{"formula": "TlBa2O7H7", "sg": "C2/c", "case": "electrons in the conduction band", "xc": "r2SCAN + spin-orbit coupling", "thermopower at 300 K for a doping level of 1e+18 cm⁻³ [uV/K]": -411, "thermopower at 300 K for a doping level of 1e+19 cm⁻³ [uV/K]": -220, "thermopower at 300 K for a doping level of 1e+20 cm⁻³ [uV/K]": -73}
{"formula": "MgLi2Br4", "sg": "Cmmm", "xc": "rSCAN", "remark": "doubtful: it includes the strain energy of another functional's geometry", "enthalpy of formation [eV per atom]": -1.84}
{"formula": "B2 AlPd", "case": "Bi substituting for Pd, 1 of 16 replaced", "xc": "DFT-HSE06", "remark": "doubtful", "energy of substitution [eV]": 4.28}
{"formula": "InAu3Mg4", "sg": "R-3m", "xc": "mBEEF", "N(E) within ~0.2 eV of EF [states/eV per atom]": 0.257}
{"formula": "YLiSe2", "sg": "R-3m", "case": "hole transport", "xc": "HSE06 + spin-orbit coupling", "thermopower at 300 K for a doping level of 1e+18 cm⁻³ [uV/K]": 508, "thermopower at 300 K for a doping level of 1e+19 cm⁻³ [uV/K]": 312, "thermopower at 300 K for a doping level of 1e+20 cm⁻³ [uV/K]": 139, "thermopower at 300 K for a doping level of 1e+21 cm⁻³ [uV/K]": 40}
{"formula": "(110) InIrO4 surface", "sg": "I4_1md", "case": "4.6-Å-thick slab", "xc": "optB88-vdW", "remark": "doubtful: it includes the strain energy of another functional's geometry", "γ_surf [J/m2]": 1.29}
{"formula": "GaIrHf", "sg": "Pnma", "xc": "DFT-r2SCAN", "real part of the relative permittivity at 633 nm": 2.3, "imaginary relative permittivity (2nk) at 633 nm": 16}
{"formula": "SnAg2BeTeSe3", "sg": "P1", "xc": "MACE-MPA-0 (machine-learned potential)", "GH [GPa]": 15.14, "polycrystalline Young's modulus (Hill) [GPa]": 40.83, "frequency of the highest optical mode at Γ in the computed cell [cm⁻¹]": 455.2, "mixing energy relative to BeAg2SnSe4 and BeAg2SnTe4 in the I-4 structure [meV/atom]": 9.023, "Hill-averaged Poisson ratio": 0.348, "longitudinal sound velocity vl (polycrystalline) [km s⁻¹]": 3.416}
{"formula": "perovskite GaYO3", "xc": "r2SCAN shifted to the HSE06 gap", "refractive index in the long-wavelength limit": 1.97, "high-frequency dielectric constant": 3.89, "n(589 nm)": 2.00, "birefringence Δn at long wavelengths": 0.029, "double refraction for 589 nm light": 0.031, "Abbe number": 50}
{"formula": "P-3m1 AgScSe2(10-10) on I-42d CuInS2(101)", "xc": "r2SCAN+rVV10 with HSE06 band edges", "band offset VBM(AgScSe2) − VBM(CuInS2) [eV]": -0.129, "band offset CBM(AgScSe2) − CBM(CuInS2) [eV]": 0.0336}
{"formula": "Zn5MgSr6", "sg": "Cmmm", "xc": "DFT-r2SCAN", "mean Bader basin volume V_Bader of Sr [Å³]": 22.7, "mean Bader basin volume V_Bader of Mg [Å³]": 35.8, "mean Bader basin volume V_Bader of Zn [Å³]": 38.6}
{"formula": "GaAs", "case": "Ga-on-As antisite defect adjacent to Te substituting for As", "xc": "DFT-HSE06", "total magnetic moment in charge state 0 [μB]": 1, "total magnetic moment in charge state -1 [μB]": 0}
{"formula": "KCa2(HPO4)(H2PO4)3·2H2O", "sg": "P1", "xc": "DFT-r2SCAN", "Vzz(K) [×10²¹ V/m²]": 2.44, "EFG asymmetry parameter η at the K site": 0.36, "magnitude of the K quadrupole coupling constant [MHz]": 3.56, "position of the highest-frequency peak in the potassium NQR spectrum [MHz]": 1.82}
{"formula": "Ga2ZnSiAs4", "sg": "I-42m", "case": "missing Zn atom", "xc": "r2SCAN with HSE06 band edges", "remark": "further charges may be stable", "(0/-) acceptor level above the valence band [eV]": 0.02, "(0/-) acceptor level below the conduction band [eV]": 1.66, "(-/2-) double acceptor level above the valence band [eV]": 0.09, "(-/2-) double acceptor level below the conduction band [eV]": 1.59}
{"formula": "C26H40FeN2O2", "sg": "P-1", "xc": "r2SCAN+rVV10 shifted to the HSE06 gap", "refractive index at 589 nm in a direction 21° from the b axis": 1.63, "index of refraction at 589 nm approximately perpendicular to the bc-plane": 1.69, "refractive index (589 nm, 9° from c)": 1.74}
{"formula": "LiGaCr4O8", "sg": "F-43m", "xc": "r2SCAN+U", "distance to the convex hull [meV/atom]": 0.0, "density [g/cm^3]": 4.87}
{"formula": "SrTiSiO5", "sg": "C2/c", "case": "holes", "xc": "r2SCAN + spin-orbit coupling", "thermopower at 300 K for a doping level of 1e+18 cm⁻³ [uV/K]": 696, "thermopower at 300 K for a doping level of 1e+19 cm⁻³ [uV/K]": 498, "thermopower at 300 K for a doping level of 1e+20 cm⁻³ [uV/K]": 305, "thermopower at 300 K for a doping level of 1e+21 cm⁻³ [uV/K]": 139}
{"formula": "TaGaBa2O6", "sg": "Fm-3m", "case": "neutral missing O atom, μ_O at the O-rich limit", "xc": "DFT-r2SCAN", "formation energy [eV]": 5.90}
{"formula": "InTe-I", "xc": "MS0", "calculated energy gap [eV]": 0.00, "measured": "band gap = 0.22 eV (polycrystal, optical absorption)"}
{"formula": "V2AlC on Si(111)", "xc": "DFT-r2SCAN", "interfacial energy [J/m2]": 0.45}
{"formula": "La6Sb4O12Te3", "sg": "Fd-3m", "xc": "DFT-r2SCAN", "distance to the convex hull [meV/atom]": 0.0, "atomisation energy per atom [eV per atom]": 5.61, "density [g/cm^3]": 6.47, "ΔEf with SOC [eV per atom]": -2.615}
{"formula": "SrBaSiO4", "sg": "P2_12_12_1", "xc": "DFT-r2SCAN", "specific isochoric heat capacity cv at T = 298 K [kJ/(kg K)]": 0.417}
{"formula": "InMn2CuSe4", "sg": "I-42m", "xc": "r2SCAN+rVV10 shifted to the HSE06 gap", "calculated onset energy in excess of the band gap Eg [eV]": 0.02, "photon energy at which the direct absorption coefficient reaches 10 μm⁻¹ [eV]": 2.65, "α at 589 nm (direct transitions only) [per μm]": 3.4, "ideal PCE at 0.5 μm absorber thickness (direct transitions only) [%]": 23.0}
{"formula": "(101) Mg4CaBa5 surface", "sg": "P4/mmm", "case": "12.6-Å-thick slab", "xc": "r2SCAN+SOC", "remark": "doubtful: it includes the strain energy of another functional's geometry", "γ_surf [J/m2]": 0.50}